{"formula": "H2MoO3Cl2", "sg": "Pmn2_1", "xc": "DD-RSH-CAM", "calculated widest gap near the Fermi level [eV]": 4.508, "calculated gap between filled and empty levels [eV]": 4.508}
{"formula": "K8Sr8PbSn7HCl38F", "sg": "P1", "case": "neutral Sn vacancy, Sn-rich", "xc": "r2SCAN+rVV10", "formation energy [eV]": 0.02}
{"formula": "NiRhP6", "sg": "C2/m", "case": "(101) surface", "xc": "DFT (r2SCAN)", "surface energy [J/m²]": 1.10}
{"formula": "RbMgNpBr6", "sg": "P-31c", "xc": "r2SCAN+U", "sizes of spin moments (with spin-orbit coupling, Np) [μB]": 3.66, "net spin moment (with spin-orbit coupling) [μB per formula unit]": 3.89}
{"formula": "wurtzite-kesterite Cu2ZnSiS4", "case": "vacant silicon site", "xc": "hybrid DFT (HSE06)", "remark": "further charges may be stable", "transition level above valence band (+2/+1) [eV]": 0.49, "transition level below conduction band (+2/+1) [eV]": 2.56, "transition level above valence band (-1/-2) [eV]": 1.39, "transition level below conduction band (-1/-2) [eV]": 1.66}
{"formula": "AuGeTe", "sg": "Pca2_1", "xc": "DFT (r2SCAN)", "colour CIELAB (L*)": 80, "colour CIELAB (a*)": 2, "colour CIELAB (b*)": 1, "colour CIELAB (C*)": 3}
{"formula": "CrF3", "sg": "R-3c", "lab value": "Néel temperature = 69.8 K (VF3 type, canted antiferromagnet), Curie-Weiss temperature = -124 K", "xc": "r2SCAN+U", "Neel temperature [K]": 23, "mean field temperature [K]": 31, "Curie Weiss temperature [K]": -24, "magnon bandwidth [meV]": 5.7, "fastest magnon speed [km/s]": 1.8}
{"formula": "DyMgPd", "sg": "P-62m", "xc": "DFT (r2SCAN)", "elastic constant (C11) [GPa]": 96.9, "elastic constant (C12) [GPa]": 66.6, "elastic constant (C13) [GPa]": 68.6, "elastic constant (C33) [GPa]": 93.9, "elastic constant (C44) [GPa]": 24.0}
{"formula": "Y2AuIn", "sg": "Amm2", "xc": "DFT (r2SCAN)", "shear modulus [GPa]": 34.2, "Young's modulus [GPa]": 88.9, "Poisson ratio": 0.30, "density [g/cm³]": 7.89, "hydrostatic bulk modulus [GPa]": 73.0, "universal anisotropy index": 1.5}
{"formula": "SiGeSb2Se6", "sg": "R-3", "case": "R-3 order with 100% unlike pairs", "xc": "HSE06+D3", "calculated band gap [eV]": 0.99}
{"formula": "SiGe", "sg": "P-6m2", "lab value": "Si0.5Ge0.5 (diamond-type random alloy, Fd-3m): highest zone-centre phonon = 490 cm⁻¹ (film, 300 K, Raman scattering)", "xc": "PET-OMat-S (machine-learned potential)", "remark": "without LO-TO splitting", "highest zone-center phonon frequency [cm⁻¹]": 448}
{"formula": "Al13AsP10Se3", "sg": "P3", "xc": "r2SCAN+rVV10", "bulk modulus [GPa]": 75}
{"formula": "Hf2RuGa3", "sg": "P6_3/mmc", "xc": "DFT (r2SCAN)", "elastic constant (C11) [GPa]": 252, "elastic constant (C12) [GPa]": 104, "elastic constant (C13) [GPa]": 110, "elastic constant (C33) [GPa]": 298, "elastic constant (C44) [GPa]": 115}
{"formula": "Ca3Co2H12", "sg": "P-3m1", "xc": "r2SCAN shifted to the HSE06 gap", "refractive index at long wavelengths": 1.97, "electronic permittivity": 3.87, "refractive index at 589 nm": 2.01, "birefringence at long wavelengths": 0.021, "birefringence at 589 nm": 0.025, "Abbe number": 30}
{"formula": "monoclinic HfO2", "case": "strontium-on-hafnium substitution adjacent to a magnesium-on-hafnium substitution", "xc": "PBE0", "remark": "the host may rearrange around Mg_Hf–Sr_Hf(0); the host may rearrange around Mg_Hf–Sr_Hf(-2)", "transition level above valence band (0/-2) [eV]": 1.58}
{"formula": "ordered Ba0.5Sr0.5MgSi", "sg": "P4mm", "case": "-1.2% uniaxial strain along [100]", "xc": "hybrid DFT (HSE06)", "calculated band gap [eV]": 0.00}
{"formula": "double perovskite Ca2FeReO6", "case": "(010) surface, terminated by a half-occupied layer of O, with a half-occupied layer of O, Ca, O, FeRe, O, Ca, 2 O, 2 O and Ca beneath", "xc": "DFT (r2SCAN)", "moment within spheres of topmost atoms (Fe) [μB]": 3.36, "moment within spheres of topmost atoms (Re) [μB]": 0.29}
{"formula": "Cu3WSe5", "sg": "P-3", "xc": "r2SCAN+rVV10", "density [g/cm³]": 7.04, "energy above competing phases [meV/atom]": 20, "cohesive energy [eV/atom]": 4.12, "states at Fermi level [per eV per atom]": 0.33}
{"formula": "Zr2N2S", "sg": "P6_3/mmc", "xc": "strained cells' stresses (r2SCAN)", "longitudinal modulus, as AMSET was given it [GPa]": 274}
{"formula": "La4N3F", "sg": "Cmmm", "case": "(010) surface", "xc": "DFT (r2SCAN)", "surface energy [J/m²]": 0.75}
{"formula": "GaAl2PBi2", "sg": "Imm2", "xc": "PET-MAD-S 1.6 (machine-learned potential)", "shear modulus (Hill average) [GPa]": 29.24, "Young's modulus (Hill average) [GPa]": 73.66, "Poisson's ratio (Hill average)": 0.260, "longitudinal speed of sound in a polycrystal [km/s]": 3.976, "transverse speed of sound in a polycrystal [km/s]": 2.265, "elastic Debye temperature [K]": 247.4}
{"formula": "Ge", "case": "(100) surface", "lab value": "Ge (Fd-3m): surface ionisation energy = 4.74 eV (single crystal, cleaved surface after annealing at 450 K, p-type sample, photoelectric threshold)", "xc": "DFT (r2SCAN)", "surface ionization energy [eV]": 4.83}
{"formula": "ordered AgAl0.5Ga0.5S2", "sg": "I-4", "case": "1 + 1 superlattice", "xc": "DFT (r2SCAN)", "formation energy [eV per atom]": -0.78}
{"formula": "RuIr2Co2", "case": "(0001) film, about 10 Å thick (on the ordered crystal's own axes), with Cu for the outermost Ir", "xc": "hybrid DFT (HSE06)", "density of states within about 0.2 eV of the Fermi level [states/eV per atom]": 0.330, "spin polarisation near the Fermi level [%]": -15.01, "largest spin moment on one atom [μB]": 2.095}